Simulation summary

When a tetragonal Cs<sub>3</sub>H<sub>2</sub>F(100) slab [I4/mmm, no. 139] (8.7 Å film) is calculated with HSEsol, the calculated lowest direct bandgap is 2.936 eV.
When YGaSe2 [Pm] (on the lattice of LaGaSe2) is calculated with HSE06 hybrid DFT, the calculated lowest direct bandgap is 1.287 eV.
We ran HSE06 hybrid DFT on ordered inverse spinel dimagnesium titanate and found that its calculated lowest direct bandgap is 5.180 eV.
When rhombohedral NaGeCl<sub>3</sub> [R3c, no. 161] (+1.5% biaxial strain in the (0001) plane) is calculated with HSE06 hybrid DFT, the calculated lowest direct bandgap is 4.965 eV.
When monoclinic C<sub>8</sub>H<sub>7</sub>NO<sub>2</sub> [P2<sub>1</sub>, no. 4] is calculated with CAM-B3LYP, the calculated lowest direct bandgap is 6.223 eV.
We ran HSE06+D3(BJ) on triclinic C<sub>8</sub>H<sub>12</sub>Se<sub>4</sub> [P-1, no. 2] and found that its calculated lowest direct bandgap is 2.289 eV.
We ran DFT (PBEsol) on MgHg2ZnTe4 [P3m1] (+1.12% shear strain between [11-20] and [0001]) (remark: doubtful: the gap is so narrow that the bands may be crossed or inverted) and found that its calculated lowest direct bandgap is 0.087 eV.
When orthorhombic bismuth tungsten oxide (Bi<sub>2</sub>WO<sub>6</sub>) [Aea2, no. 41] (-4.5% biaxial strain in the (001) plane) is calculated with r2SCAN meta-GGA, the calculated lowest direct bandgap is 2.319 eV.
When rhombohedral Sb<sub>2</sub>STe<sub>2</sub> [R-3m, no. 166] is calculated with HISS, the calculated lowest direct bandgap is 0.570 eV and the reciprocal of the direction-averaged inverse hole effective mass is 0.123 m₀.
We ran r2SCAN meta-GGA on hexagonal rubidium iodide (RbI) [P6<sub>3</sub>/mmc, no. 194] and found that its calculated lowest direct bandgap is 4.372 eV. In the lab, RbI (Fm-3m) shows a band gap of 6.24 eV (from Wannier series limit, n=1 and 2 lines, optical exciton series).
We ran DFT-LDA on orthorhombic LaHfNO<sub>2</sub> [Pmma, no. 51] (at 7.5 GPa) and found that its calculated lowest direct bandgap is 1.264 eV. Measurements on LaHfNO2 (Pnma) at ambient pressure find a band gap of 3.35 eV.
When tetragonal Cs2ZnTiTe4 [I-42m, no. 121] is calculated with WC, the calculated lowest direct bandgap is 1.208 eV.
When monoclinic SbNSe [P2<sub>1</sub>/c, no. 14] (+2% biaxial strain in the (001) plane, other dimensions held) is calculated with r2SCAN+D3(BJ), the calculated lowest direct bandgap is 1.455 eV.
When trigonal WMo<sub>2</sub>Se<sub>4</sub>Te<sub>2</sub> [P3m1, no. 156] (+3.6% uniaxial strain along [11-20], other dimensions held) is calculated with HSE06+D3, the calculated lowest direct bandgap is 0.859 eV, the reciprocal of the direction-averaged inverse hole effective mass is 0.686 m₀, the E(ε) − E(0) is 14.23 meV per atom and the uniaxial stress (tension positive) is 5.529 GPa.
When CaO [P63/mmc] is calculated with HSE06 hybrid DFT, the calculated lowest direct bandgap is 5.137 eV. In experiments on CaO (phase not stated), the smallest direct gap is 6.88 eV (2 K, at X).
When thortveitite-type dizinc pyrophosphate is calculated with HISS, the calculated lowest direct bandgap is 7.785 eV.
When rhombohedral MgHg<sub>4</sub>Te<sub>5</sub> [R3m, no. 160] (on the lattice of CdHg4Te5) is calculated with HSE06 hybrid DFT, the calculated lowest direct bandgap is 0.266 eV.
When orthorhombic Mg<sub>8</sub>SeTe<sub>7</sub> [Pmm2, no. 25] is calculated with r2SCAN0, the calculated lowest direct bandgap is 4.032 eV.
When tetragonal anhydrous calcium sulfate (CaSO<sub>4</sub>) [I4<sub>1</sub>/amd, no. 141] is calculated with HSE06 hybrid DFT, the calculated lowest direct bandgap is 7.973 eV.
We ran HSE06+D3(BJ) on monoclinic HfSeTe [P2<sub>1</sub>/m, no. 11] and found that its calculated lowest direct bandgap is 0.628 eV.
We ran HISS+SOC on orthorhombic Sn<sub>4</sub>OF<sub>6</sub> [P2<sub>1</sub>2<sub>1</sub>2<sub>1</sub>, no. 19] and found that its calculated lowest direct bandgap is 4.858 eV.
When Na2ScAsS4 [P2/m] (on the lattice of Na2ScSbS4) is calculated with DFT-LDA, the calculated lowest direct bandgap is 1.608 eV.
When tetragonal CuZnHgBSe<sub>4</sub> [I-4, no. 82] (+1% uniaxial strain along [100]) is calculated with LC-ωPBE, the calculated lowest direct bandgap is 5.766 eV.
We ran revM11 on Cs2Au2SeS5 [C2] and found that its calculated lowest direct bandgap is 7.705 eV.
When rhombohedral ZnAlSbTe [R3m, no. 160] (-1% uniaxial strain along [1-100]) is calculated with LC-ωPBE, the calculated lowest direct bandgap is 6.352 eV.
When triclinic C<sub>4</sub>H<sub>10</sub>N<sub>4</sub>Te<sub>2</sub> [P-1, no. 2] (at 4 GPa) is calculated with r2SCAN+D3(BJ), the calculated lowest direct bandgap is 2.012 eV.
We ran MGGAC on KInS2 [P3m1] and found that its calculated lowest direct bandgap is 2.902 eV.
When Na2CaSiSe4 [I-42m] is calculated with HSE12s, the calculated lowest direct bandgap is 3.472 eV.
We ran HISS on triclinic C<sub>10</sub>H<sub>12</sub>N<sub>4</sub>O<sub>5</sub>Se [P1, no. 1] and found that its calculated lowest direct bandgap is 4.595 eV.
When rhombohedral Al<sub>2</sub>AsSb [R3m, no. 160] is calculated with DFT-LDA, the calculated lowest direct bandgap is 0.755 eV.
We ran DD-RSH-CAM on monoclinic elemental nitrogen (N) [C2/m, no. 12] (at 0.5 GPa) and found that its calculated lowest direct bandgap is 15.10 eV. In the lab, N2 (Pa-3) shows an optical gap of 8.5 eV (film, 6 K, VUV absorption).
When SbNO [Cc] is calculated with DFT (PBEsol), the calculated lowest direct bandgap is 1.680 eV.